At the r2SCAN+rVV10 level, monoclinic Rb<sub>3</sub>AcTh<sub>2</sub>Te<sub>6</sub> [C2/m] shows a field gradient Vzz (Ac) of 4.51 ×10²¹ V/m², a field gradient's asymmetry (Ac) of 0.10, a field gradient Vzz (Th) of -2.24 ×10²¹ V/m², a field gradient's asymmetry (Th) of 0.02, a quadrupole coupling size (Th) of 168 MHz and a highest NQR line (Th) of 50.5 MHz. According to r2SCAN+rVV10 with HSE06 band edges, a S substitutional on O in triclinic C<sub>16</sub>H<sub>12</sub>N<sub>2</sub>O<sub>8</sub> [P-1] (site 2i at 0.25 0.5 0.7) has a transition level above valence band (+1/0) of 0.28 eV and a transition level below conduction band (+1/0) of 2.97 eV. At the r2SCAN level, filled skutterudite BaOs<sub>4</sub>Sb<sub>12</sub> (remark: metallic, and in good metals electrons carry most of the heat) shows a bulk over shear modulus of 1.84, a longitudinal sound speed of 4.42 km/s, a transverse sound speed of 2.48 km/s, a mean sound speed of 2.76 km/s, a Debye temperature of 283 K and a minimum lattice thermal conductivity of 0.62 W/(m K). According to r2SCAN, the (105) tetragonal Fe<sub>5</sub>Al<sub>4</sub>Si surface [P4/mmm] (Fe<sub>5</sub>Al<sub>4</sub>Si termination above Fe<sub>5</sub>Al<sub>4</sub>Si) has an outer atoms move out from slab middle (Si) of 0.04 Å. According to r2SCAN and r2SCAN+rVV10, rhombohedral CaIn<sub>2</sub>P<sub>2</sub> [R-3m] has an electronic permittivity of 10.1, an ionic permittivity of 6.75, a refractive index of 3.18, a birefringence of 0.165, a reflectance below the gap of 0.272 and an electronic polarisability of 22.1 Å³ per formula unit. At the HSE06 level, a missing Al atom in defect chalcopyrite zinc aluminum telluride (site 2b at 0 0 0.5) (remark: further charges may be stable) shows a transition level above valence band (-1/-2) of 1.15 eV, a transition level below conduction band (-1/-2) of 1.29 eV, a transition level above valence band (-2/-3) of 1.49 eV and a transition level below conduction band (-2/-3) of 0.95 eV. According to r2SCAN+rVV10, trigonal Sn<sub>2</sub>Bi<sub>2</sub>Po<sub>5</sub> [P-3m1] has a mean Bader basin volume (Sn) of 27.6 Å³, a mean Bader basin volume (Bi) of 30.3 Å³ and a mean Bader basin volume (Po) of 40.7 Å³. According to r2SCAN+U, monoclinic CeAsO<sub>3</sub> [P2<sub>1</sub>/c] has an electrons per atom (filled shells, Ce 5d) of 1.1, a band centre from the valence band top (filled shells, Ce 5d) of -4.84 eV, an electrons per atom (filled shells, Ce 4f) of 1.2, a band centre from the valence band top (filled shells, Ce 4f) of -0.31 eV, an electrons per atom (filled shells, As 4s) of 1.2 and a band centre from the valence band top (filled shells, As 4s) of -8.71 eV. At the r2SCAN+rVV10 level, AcCr4Se8 [R-3m] shows an energy of formation of -1.05 eV per atom. At the MACE-MPA-0 (machine-learned potential) level, orthorhombic MoCr<sub>3</sub> [Cmcm] shows an energy of formation of 0.07 eV per atom. At the r2SCAN level, orthorhombic CaZn<sub>2</sub>AlSi [Imm2] shows a field gradient Vzz (Ca) of 1.06 ×10²¹ V/m², a field gradient's asymmetry (Ca) of 0.08, a quadrupole coupling size (Ca) of 1.04 MHz, a highest NQR line (Ca) of 0.224 MHz, a field gradient Vzz (Al) of -1.75 ×10²¹ V/m² and a field gradient's asymmetry (Al) of 0.29. At the r2SCAN level, cubic BaCa<sub>3</sub> [Pm-3m] shows a mean Bader charge (Ba) of 0.63 e and a mean Bader charge (Ca) of -0.21 e. At the r2SCAN+rVV10 level, monoclinic Sr<sub>6</sub>Bi<sub>3</sub>P [P2<sub>1</sub>/c] shows an electron mass (along c) of 0.14 m_e, an electron mass (along b) of 0.14 m_e and an electron mass (normal to the bc plane) of 0.16 m_e. At the HSE06+D3 level, triclinic C<sub>6</sub>H<sub>2</sub>B<sub>2</sub>Cl<sub>2</sub>Se<sub>4</sub> [P-1] (at 2 GPa) shows a theoretical band gap of 3.72 eV. At the r2SCAN level, Mg2Co6C [Fm-3m] shows a states at the Fermi level of 0.57 per eV per atom. At the r2SCAN+rVV10 level, C12H26Cl2N2O2 [P-1] shows an elastic constant (C11) of 22.7 GPa, an elastic constant (C12) of 15.4 GPa, an elastic constant (C13) of 8.8 GPa, an elastic constant (C22) of 31.5 GPa, an elastic constant (C23) of 14.3 GPa and an elastic constant (C33) of 24.9 GPa. According to r2SCAN, tetragonal Mg<sub>4</sub>NiGa [I4/mcm] has a reflectance (450 nm) of 66 %, a reflectance (550 nm) of 64 %, a reflectance (633 nm) of 70 % and a reflectance (650 nm) of 71 %. At the r2SCAN level, tetragonal ScZrZnAl [P4mm] (remark: metallic, and in good metals electrons carry most of the heat) shows a bulk over shear modulus of 1.97, a longitudinal sound speed of 5.67 km/s, a transverse sound speed of 3.12 km/s, a mean sound speed of 3.48 km/s, a Debye temperature of 390 K and a minimum lattice thermal conductivity of 0.94 W/(m K). At the HSE06 level, CuAgZnSnS4 [I-4] shows a theoretical band gap of 1.45 eV. As measured, CuAgZnSnS4 (I-4) has a band gap of 1.57 eV (film, reflectance). According to r2SCAN, trigonal CeCuSbH [P3m1] has a sizes of spin moments (with spin-orbit coupling, Ce) of 0.95 μB. According to r2SCAN+rVV10, triclinic Ge<sub>8</sub>Se<sub>7</sub>S [P-1] has a band centre from the valence band top (filled shells, S 3p) of -3.58 eV. According to r2SCAN, hexagonal BaAu<sub>4</sub>Sn<sub>6</sub> [P-6m2] has an interband ε2 (3 eV) of 12 and an interband ε2 (5 eV) of 3.9. According to r2SCAN, Ag2Ga2Se3S [C2] (remark: signs depend on the cell's orientation) has an ions' part of the Pockels coefficient (r12) of 0.96 pm/V, an ions' part of the Pockels coefficient (r32) of -1.35 pm/V, an ions' part of the Pockels coefficient (r43) of -1.36 pm/V, an ions' part of the Pockels coefficient (r61) of 0.69 pm/V, an ions' part of the Pockels coefficient (r63) of -0.71 pm/V and an ions' part of the Pockels coefficient (r52) of -0.59 pm/V. At the LDA level, monoclinic CsGaSe<sub>2</sub> [C2/c] shows a theoretical smallest direct gap of 2.231 eV.